We ran HSE06+SOC on electron carriers in orthorhombic CuScHfSe4 (space group Imma) and found that its thermopower at 300 K for a doping level of 1e+18 cm⁻³ is -325 μV/K, its thermopower at 300 K for a doping level of 1e+19 cm⁻³ is -147 μV/K and its thermopower at 300 K for a doping level of 1e+20 cm⁻³ is -45 μV/K.
We ran r2SCAN on tetragonal MgBeSe2 (space group I-42d) and found that its 1D u_rms(Mg) at 0 K is 0.059 Å, its 1D u_rms(Be) at 0 K is 0.070 Å and its 1D u_rms(Se) at 0 K is 0.042 Å.
When rhombohedral Ag3Bi3AlS8 (space group R-3m) is calculated with r2SCAN, the imaginary dielectric function ε2 (interband only) at 0.5 eV is 9.4, the imaginary dielectric function ε2 (interband only) at 0.75 eV is 7.1, the imaginary dielectric function ε2 (interband only) at 1 eV is 3.1, the imaginary dielectric function ε2 (interband only) at 1.25 eV is 1.9, the imaginary dielectric function ε2 (interband only) at 1.5 eV is 0.77 and the imaginary dielectric function ε2 (interband only) at 2 eV is 5.0.
We ran LDA on orthorhombic PdInSn (space group Ima2) and found that its calculated bandgap is 0.00 eV.
We ran r2SCAN+rVV10 on orthorhombic Th5GeSe4 (space group Immm) and found that its worst-axis ρ0λ is 16.5 ×10⁻¹⁶ Ω m².
When rhombohedral CaAg4As2 (space group R-3m) is calculated with r2SCAN (remark: metallic, and in good metals electrons carry most of the heat), the ratio of bulk modulus to shear modulus is 3.46, the longitudinal sound velocity is 3.59 km/s, the shear sound velocity is 1.64 km/s, the average sound velocity is 1.85 km/s, the ΘD is 203 K and the minimum lattice thermal conductivity is 0.52 W m⁻¹ K⁻¹.
When rock-salt lithium chloride (space group Fm-3m) is calculated with G0W0 from r2SCAN, the minimum vertical band gap from one-shot GW with spin-orbit coupling is 9.55 eV and the calculated G₀W₀+SOC gap difference Eg(direct) − Eg(fundamental) is 0.00 eV.
When Hf2PdPtSn2 (space group Pm) is calculated with r2SCAN, the ratio of bulk modulus to shear modulus is 2.09, the longitudinal sound velocity is 4.48 km/s, the shear sound velocity is 2.42 km/s, the average sound velocity is 2.70 km/s, the ΘD is 291 K and the minimum lattice thermal conductivity is 0.68 W m⁻¹ K⁻¹.
When cubic beryllium monoxide (space group Fm-3m) is calculated with r2SCAN, the calculated smallest valence-to-conduction band separation at the same k-point is 9.69 eV. Measurements on BeO (wurtzite, P63mc) find a band gap of 10.6 eV.
We ran r2SCAN on monoclinic Ba2Ag5CmS6 (space group C2/m) and found that its electron mass parallel to the b-axis is 0.49 m0, its effective electron mass at 16° to the [10−1] direction is 0.59 m0 and its electron effective mass at 21° from the normal to the ab plane is 1.7 m0.
When tetragonal HfPt5Au2 (space group I4/mmm) is calculated with r2SCAN, the worst-axis ρ0λ is 28.7 ×10⁻¹⁶ Ω m².
We ran r2SCAN with HSE06 band edges on a lithium vacancy (V(Li)) in trigonal Li3SmSb2 (space group P-3m1) (1a (0, 0, 0), allowed μi giving the lowest defect ΔHf) and found that its defect formation enthalpy with the Fermi energy at midgap is -0.09 eV.
We ran r2SCAN+U on triclinic NiRhF4 (space group P-1) and found that its hole eff. mass (4° from a) is 14 m0.
We ran r2SCAN on cubic Ta2WMn(110) (space group Fm-3m) (4.4 Å thick layer) and found that its electron work function is 4.53 eV.
When hexagonal cadmium(II) selenide (space group P6_3mc) is calculated with r2SCAN+rVV10, the electron band mass is 0.10 m0. Measurements on CdSe (phase not stated) find an electron mass of 0.13 m_e (300 K, zincblende and wurtzite not distinguished).
We ran r2SCAN+rVV10 on cubic indium telluride chloride (space group P2_13) and found that its calculated bandgap is 1.79 eV.